Calculations on KMgP in P4/nmm with PBEsol yield a minimum optical phonon frequency ω_min at the Γ point (imaginary modes negative) of 107.2 cm⁻¹, an isotropic average of the lattice thermal conductivity tensor at 300 K of 4.161 W/(m K), a 300 K lattice thermal conductivity (LTC) transverse to the c axis of 5.272 W/(m K), a c-axis κ_lat at 300 K of 1.939 W/(m K) and a lattice thermal conductivity (κxx + κyy + κzz)/3 at 300 K with one isotope per element of 4.229 W/(m K). Calculations on HfTiC in R3m with PET-OMAD-S (machine-learned potential) yield a minimum optical phonon frequency ω_min at the Γ point (imaginary modes negative) of 197.4 cm⁻¹. Calculations on TaRu2Al in P4/mmm with r²SCAN yield a minimum optical phonon frequency ω_min at the Γ point (imaginary modes negative) of 149.1 cm⁻¹, a phonon-limited in-plane resistivity ρab at 300 K of 15.76 μΩ cm, an e-ph resistivity at 300 K (I ∥ c) of 5.583 μΩ cm, an electron-phonon interaction constant lambda of 0.062 and an electron mean free path λ (300 K) of 74.95 nm. Calculations on ZrSiC2 in P6_3mc with PET-MAD-S 1.6 (machine-learned potential) yield a minimum optical phonon frequency ω_min at the Γ point (imaginary modes negative) of 82.38 cm⁻¹. Calculations on rock-salt TaC in Fm-3m (-1.6% biaxial strain in the (001) plane) with PBEsol yield a minimum optical phonon frequency ω_min at the Γ point (imaginary modes negative) of 533.5 cm⁻¹, a phonon-limited in-plane resistivity ρab at 300 K of 12.12 μΩ cm, an e-ph resistivity at 300 K (I ∥ c) of 16.56 μΩ cm, an electron-phonon interaction constant lambda of 0.728 and an electron mean free path λ (300 K) of 5.294 nm. Experiment gives unstrained TaC (Fm-3m) a resistivity of 25 μΩ cm (295 K, handbook value). Experiment gives unstrained TaC (NaCl type, Fm-3m) a resistivity of 30 μΩ cm. Experiment gives unstrained TaC (rock salt, Fm-3m) an electron–phonon coupling constant of 0.65 (powder, by McMillan's formula, specific heat and Tc with McMillan formula). With SevenNet-l3i5 (machine-learned potential), we obtain for Ca3BN3 in P4/mmm (biaxially strained by -2.4% in the (001) plane) a minimum optical phonon frequency ω_min at the Γ point (imaginary modes negative) of 99.45 cm⁻¹. With PBEsol, we obtain for cubic VFeSb a minimum optical phonon frequency ω_min at the Γ point (imaginary modes negative) of 223.1 cm⁻¹, an isotropic average of the lattice thermal conductivity tensor at 300 K of 23.92 W/(m K) and a lattice thermal conductivity (κxx + κyy + κzz)/3 at 300 K with one isotope per element of 24.15 W/(m K). When it is measured, the thermal conductivity is 13 W/(m K) (300 K). Calculations on TiTaSi2 in P4/mmm with MACE-MPA-0 (machine-learned potential) yield a minimum optical phonon frequency ω_min at the Γ point (imaginary modes negative) of 69.19 cm⁻¹. With PET-OMat-S (machine-learned potential), we obtain for ScInAl2N4 in R3m a minimum optical phonon frequency ω_min at the Γ point (imaginary modes negative) of 115.1 cm⁻¹, an isotropic average of the lattice thermal conductivity tensor at 300 K of 7.149 W/(m K), a 300 K lattice thermal conductivity (LTC) transverse to the c axis of 8.093 W/(m K) and a lattice thermal conductivity (κxx + κyy + κzz)/3 at 300 K with one isotope per element of 7.153 W/(m K). With PET-OMat-S (machine-learned potential), we obtain for InGa2PBi2 in I-4m2 a minimum optical phonon frequency ω_min at the Γ point (imaginary modes negative) of 23.89 cm⁻¹. Calculations on HgTe in P3221 (+0.5% biaxial strain in the (0001) plane) with r²SCAN yield a minimum optical phonon frequency ω_min at the Γ point (imaginary modes negative) of 21.11 cm⁻¹. Calculations on vacancy-ordered double perovskite rubidium hexachlorostannate in Fm-3m with PBEsol yield a minimum optical phonon frequency ω_min at the Γ point (imaginary modes negative) of 22.26 cm⁻¹. With PBEsol, we obtain for cubic cesium cadmium chloride in Pm-3m (at 0.5 gigapascals) a minimum optical phonon frequency ω_min at the Γ point (imaginary modes negative) of 46.51 cm⁻¹. Calculations on InAl2PAs2 in I-4m2 (biaxially strained by -0.75% in the (001) plane) with PBEsol yield a minimum optical phonon frequency ω_min at the Γ point (imaginary modes negative) of 61.77 cm⁻¹, an isotropic average of the lattice thermal conductivity tensor at 300 K of 16.62 W/(m K), a 300 K lattice thermal conductivity (LTC) transverse to the c axis of 19.55 W/(m K) and a lattice thermal conductivity (κxx + κyy + κzz)/3 at 300 K with one isotope per element of 16.64 W/(m K). With MACE-MPA-0 (machine-learned potential), we obtain for ZnTeO4 in P2/c a minimum optical phonon frequency ω_min at the Γ point (imaginary modes negative) of 87.02 cm⁻¹. With PBEsol, we obtain for CdCN2 in R-3m (at 20 GPa) a minimum optical phonon frequency ω_min at the Γ point (imaginary modes negative) of 259.2 cm⁻¹.